Computed values

r2SCAN+rVV10 predicts that OsSb2O7 in Pnna has a volume of 11.3 Å³ per atom. r2SCAN meta-GGA predicts that half-Heusler BiRhZr (+2% equibiaxial strain in (001)) has a theoretical band gap of 0.98 eV. r2SCAN meta-GGA gives FeLa3S7Si in P63 a mean Bader basin volume (La) of 20.7 Å³, a mean Bader basin volume (Fe) of 11.8 Å³, a mean Bader basin volume (Si) of 5.4 Å³ and a mean Bader basin volume (S) of 26.9 Å³. r2SCAN+rVV10 gives hexagonal Mg(0001) with a tetragonal WSi2(001) overlayer a work of separation of 2.22 J/m², a shortest distance across of 2.58 Å and a contact potential of 0.797 eV. r2SCAN meta-GGA gives AuMgY4Zn2 in R-3m a mean Bader basin volume (Y) of 18.2 Å³, a mean Bader basin volume (Mg) of 15.6 Å³, a mean Bader basin volume (Au) of 35.0 Å³ and a mean Bader basin volume (Zn) of 33.5 Å³. r2SCAN meta-GGA gives Cs3F9Rh2 in P63/mmc an energy above hull of 12 meV/atom, a cohesive energy of 3.88 eV/atom and a density of 4.65 g/cm³. MS-PBEl predicts that S2SeSn2Te in Cm (remark: doubtful: the gap is so narrow that the bands may be crossed or inverted) has a theoretical smallest direct gap of 0.217 eV. r2SCAN+rVV10 gives Mn2Se6V in C2/m (at 300 kelvin) a median speed (heat carriers along the worst direction) of 1.5 km/s and a median lifetime (heat carriers along the worst direction) of 28 ps. r2SCAN+rVV10 and r2SCAN predicts that Br6OSr4 in P63mc (remark: signs depend on the cell's orientation) has a piezoelectric strain coefficient (d15) of 2.4 pC/N, a piezoelectric strain coefficient (d31) of 1.7 pC/N and a piezoelectric strain coefficient (d33) of -4.3 pC/N. DD-RSH-CAM predicts that the Sn(In) defect in CuAu-type copper indium disulfide has a transition level above valence band (+1/0) of 1.67 eV and a transition level below conduction band (+1/0) of 0.01 eV. Experimentally, Ca2RuO4 (Pbca) has an ordered moment of 1.3 μB (for Ru, by neutron diffraction, on a powder). DFT (PBEsol) gives Ca2RuO4 in Cmce (at 16 GPa) a density of states within about 0.4 eV of the Fermi level of 0.400 states/eV per atom, a spin polarisation near the Fermi level of -5.04 % and a largest spin moment on one atom of 0.644 μB. r2SCAN meta-GGA predicts that ScTi2V in P4/mmm has a permittivity at 633 nm (ε1) of 6.8 and a permittivity at 633 nm (ε2) of 20. r2SCAN meta-GGA predicts that Sr2AuGa3Al4 in P-4m2 has an absorption of a small sphere in water (400 to 700 nm) of 11 μm²/μm³ and an absorption of a small sphere in water (700 to 1350 nm) of 5.8 μm²/μm³. GW (G0W0 from r2SCAN) predicts that Cu2SO4 in Fddd has a theoretical least direct gap of 3.14 eV, a quasiparticle weight at valence top of 0.69, a quasiparticle weight at conduction bottom of 0.76, a theoretical band gap with spin-orbit coupling of 3.09 eV and a theoretical least direct gap with spin-orbit coupling of 3.13 eV. r2SCAN shifted to the HSE06 gap gives Rb2Li2PdO4 in C2/m a refractive index at long wavelengths of 2.17, an electronic permittivity of 4.70, a refractive index at 589 nm of 2.31, a birefringence at long wavelengths of 0.267, a birefringence at 589 nm of 0.338 and an onset of direct absorption at 1 per μm of 2.73 eV. TASK gives KLiO4S in I-4 a mean electron mass of 0.70 electron masses. r2SCAN meta-GGA predicts that Mn2RhIr9 in P4/mmm has a largest spin moment within a sphere of 3.39 μB. r2SCAN meta-GGA predicts that AgAl2Cu3 in C2/c has an energy of formation of -0.11 eV per atom. r2SCAN+rVV10 predicts that Sb-121 Moessbauer spectrometry of Bi2SbSe4 in C2/m has an isomer shift against InSb (Sb) of -6.70 mm/s, a quadrupole coupling (Sb) of 11.26 mm/s, a field gradient Vzz (Sb) of -25.7 ×10²¹ V/m² and a field gradient's asymmetry (Sb) of 0.03. HSE06 with spin–orbit coupling predicts that electrons as charge carriers in As6Pt4Sr in C2/c has a highest power factor over relaxation time (300 K) of 5.3 ×10¹⁰ W/(m K² s), a highest power factor over relaxation time (600 K) of 14 ×10¹⁰ W/(m K² s) and a highest power factor over relaxation time (900 K) of 25 ×10¹⁰ W/(m K² s). r2SCAN+rVV10 gives AuBa3N in P21/m an energy of formation of -0.60 eV per atom. r2SCAN and r2SCAN+rVV10 gives BaGe2La2S8 in Cc a largest Pockels coefficient of 1.55 pm/V, a largest n3r of 18.8 pm/V and a largest n3r over the permittivity along the field of 1.61 pm/V. r2SCAN+rVV10 predicts that FrGdZnPo3 in Cmcm has a field gradient Vzz (Zn) of -2.40 ×10²¹ V/m², a field gradient's asymmetry (Zn) of 0.57, a quadrupole coupling size (Zn) of 7.08 MHz and a highest NQR line (Zn) of 2.01 MHz. r2SCAN+rVV10 predicts that BaBiCl6Li in P312 has a hole mass (in the ab plane) of 12 m_e and a hole mass (along c) of 4.4 m_e. r2SCAN meta-GGA predicts that HfInIrRh in I-4m2 has an elastic constant (C11) of 297 GPa, an elastic constant (C12) of 146 GPa, an elastic constant (C13) of 164 GPa, an elastic constant (C33) of 306 GPa, an elastic constant (C44) of 109 GPa and an elastic constant (C66) of 128 GPa. DFT-LDA predicts that TaWCr2 in Fm-3m has a lowest optical phonon at the zone centre (negative if imaginary) of 180.3 cm⁻¹. r2SCAN with HSE06 band edges predicts that Sn on In's site in In4Sn3O12 in P1 (site 1a at 0.53 0.29 0.18) (remark: further charges may be stable; Its formation energy is below zero at every Fermi level, so either the crystal takes up this defect in bulk, or a competing phase that would limit it isn't listed) has a transition level above valence band (+1/0) of 2.74 eV and a transition level below conduction band (+1/0) of 0.01 eV. Meep, on r2SCAN predicts that Heusler AlRu2Ti has a wire grid's extinction ratio at 365 nm of 47.2 dB and a wire grid's transmittance at 365 nm of 59 %. r2SCAN meta-GGA predicts that RbPuNbO6 in C2 has a site moments (Pu) of 1.73 μB. r2SCAN meta-GGA gives MgN4Sc3 in Pm-3m an energy of formation of -1.68 eV per atom. r2SCAN+rVV10 and r2SCAN predicts that AsBaCaMgSb in Cmc21 (remark: signs depend on the cell's orientation) has a piezoelectric stress coefficient (e15) of 0.14 C/m², a piezoelectric stress coefficient (e24) of 0.24 C/m², a piezoelectric stress coefficient (e31) of -0.02 C/m², a piezoelectric stress coefficient (e32) of 0.23 C/m² and a piezoelectric stress coefficient (e33) of -0.02 C/m². r2SCAN meta-GGA gives MgNiSi in Pnma an elastic constant (C11) of 198 GPa, an elastic constant (C12) of 41.9 GPa, an elastic constant (C13) of 81.6 GPa, an elastic constant (C22) of 239 GPa, an elastic constant (C23) of 87.7 GPa and an elastic constant (C33) of 204 GPa.